Simulation summary

TlICl (P21/c) | hybrid DFT (HSE06) | calculated band gap 2.52 eV
Y2SeS (P4/mmm) | DFT (PBEsol) | calculated band gap 0.00 eV
brannerite-type magnesium metavanadate | DD-r2SCANH | calculated band gap 4.63 eV
InTlCs2Cl6 (P21/c) | DD-r2SCANH with spin-orbit coupling | calculated band gap 4.78 eV
AuGa2 (Fm-3m), -1.5% biaxial strain in the (001) plane | LDA (VWN) | calculated band gap 0.00 eV; vs experimental value: unstrained AuGa2 (CaF2 type, Fm-3m): band gap 0 eV (a metal, no gap)
TeIBr (P21/m) | r2SCAN+D4 | calculated band gap 0.77 eV
Al6P5As (R3), with the lattice vectors of Ga6P5As | HSE06@PBE | calculated band gap 2.62 eV
ZnCsSbTeSe2 (Cmc21) | DFT (r2SCAN) | calculated band gap 0.93 eV
AlGaSb2 (P-4m2) | DFT (PBE) | calculated band gap 0.35 eV
Ru3Al (Immm) | DFT (r2SCAN) | calculated band gap 0.00 eV
VAg3S4 (Pmn21) | hybrid DFT (HSE06) | calculated band gap 1.33 eV
ScBiBa2O6 (Fm-3m) | DD-r2SCANH with spin-orbit coupling | calculated band gap 4.36 eV
ZnAg4Gd (F-43m) | DFT (r2SCAN) | calculated band gap 0.00 eV
AlBe4BN2 (R-3m) | DFT (PBE) | calculated band gap 0.00 eV
alpha-germanium, P = 0.5 GPa | DFT (LDA) | calculated band gap 0.00 eV
hafnium nickel tin half-Heusler | PBE0 | calculated band gap 1.20 eV; vs experimental value: band gap 0.49 eV (roughly, above 200 K, from the activation of conduction, on a single crystal)